DFT results

Crystal; Symmetry; System; Method; Remark; Result; measured
InAl₂Sb₃; I4̄m2; -; PBEsol; -; V/N 31.0 Å³ per atom; -
Gd₂Pd₂Tl; P4/mbm; -; r2SCAN; -; V/N 22.6 Å³ per atom; -
Hf₂Au; I4/mmm; -; r2SCAN; -; V/N 20.3 Å³ per atom; volume = 20.19 Å³/atom (diffraction)
Cd3SnTe4; P4/mmm; -; PBE; -; formation energy per atom -0.29 eV/atom; -
KLi2NbO4; Cc; -; r²SCANh; -; calculated band-gap energy 6.06 eV; -
Na₄VO₄F; P2₁; -; DD-r²SCANH; -; DD-r²SCANH direct–fundamental gap difference Eg,dir − Eg 0.09 eV; -
graphite (carbon); P6₃/mmc; 2D slab, 3 layers; LDA; doubtful; cleavage energy Ecl 0.10 J m⁻²; -
Li₅Mn₄O₁₀; P1; -; r²SCAN+U; the magnetic order is undecided; magnetization M 0.68 μB per atom; -
CrWHS4; P3m1; -; r²SCAN+rVV10; -; magnetization M 0.00 μB per atom; -
Nb₃Co₃Ni₁₇P₆; R3m; -; r2SCAN; -; V/N 11.4 Å³ per atom; -
RaNiSi; C2/m; -; r2SCAN; -; V/N 26.3 Å³ per atom; -
Cs₂CeF₆; P3̄m1; -; PBE; -; formation energy per atom -3.37 eV/atom; -
Mn₂FeCl₆; P4̄2₁m; -; r²SCAN+U; -; "ρ 3.11 g/cc; decomposition energy (negative if stable) 24 meV/atom"; -
Ba₃Ta₂O₈; R3̄; -; PBE; -; magnetization M 0.00 μB per atom; -
Zn₃STe₂; I4̄m2; -; PBEsol; -; elastic Debye temperature θD 252.2 K; -
ceria (cerium(IV) oxide); -; -; HSE06; -; calculated band-gap energy 3.51 eV; band gap = 3.23 eV (fluorite, diffuse reflectance)
BiMoN₃; P4mm; 2D slab, 2 layers; rev-vdW-DF2; -; cleavage energy Ecl 2.72 J m⁻²; -
PbO; R3m; -; HSE06+D3; -; "calculated smallest direct gap 0.88 eV; ρ 10.24 g/cc; decomposition energy (negative if stable) 214 meV/atom"; "PbO (P4/nmm): smallest direct gap = 2.84 eV (300 K, optical absorption); PbO (phase not stated): density = 9.3 g/cm³"
rutile rhodium(IV) oxide; -; -; MACE-MPA-0 (machine-learned potential); -; V/N 10.9 Å³ per atom; -
Ag2CuAl; I-4m2; -; SevenNet-l3i5 (machine-learned potential); -; softest optical mode frequency at q = 0 (negative if unstable) 88.24 cm^-1; -
VCr; Pm3̄m; -; LDA; -; V/N 11.6 Å³ per atom; -
K₂BiScTe₄; R3̄m; -; DD-r²SCANH with spin-orbit coupling; -; DD-r²SCANH direct–fundamental gap difference Eg,dir − Eg 0.00 eV; -
Na₂HgO₂; I4/mmm; -; PBEsol; -; K0 47 GPa; -
Al₄Sb₂AsP; P4̄2m; -; HSE06@PBE; -; calculated band-gap energy 1.26 eV; -
zinc-blende CdS; F-43m; -; HSE06@PBE; -; calculated smallest valence-to-conduction band gap at the same k-point 2.026 eV; band gap = 2.4 eV (zincblende, 300 K, direct)
LaOCl; P4/nmm; at 3 GPa; PET-MAD-S 1.6 (machine-learned potential); -; V/N 18.8 Å³ per atom; LaOCl (P4/nmm) at ambient pressure: volume = 19.47 Å³/atom (293 K, diffraction)
BiH₃F₆; R3; -; HSE06; -; magnetization M 0.00 μB per atom; -
NiMnI; P4/nmm; -; r²SCAN+rVV10; -; "ρ 6.35 g/cc; decomposition energy (negative if stable) 520 meV/atom; E_coh 3.28 eV/atom; DOS at the Fermi level 0.36 per eV per atom"; -
BaIn2Pb2; I4/mmm; wavelength: 300, thickness: 10; PBEsol, for the best-conducting or the mean polarisation; -; ħω_p of the lowest plasmon (most conductive polarisation or polarisation average) 10.24 eV; -
zinc-blende boron monophosphide; -; at 4 GPa; PBE; -; calculated band-gap energy 1.19 eV; BP (F-43m) at ambient pressure: band gap = 2.1 eV
In₃PAs₂; I4̄m2; (100) face, 6.4 Å film; rev-vdW-DF2; -; calculated band-gap energy 0.48 eV; bulk In3PAs2 (alloy, F-43m): band gap = 0.7 eV (0 K, transmission edge and photoluminescence)
InBN₂; P4̄m2; +1% biaxial strain in the (110) plane, other dimensions held; HSE06@PBE; -; calculated band-gap energy 1.86 eV; -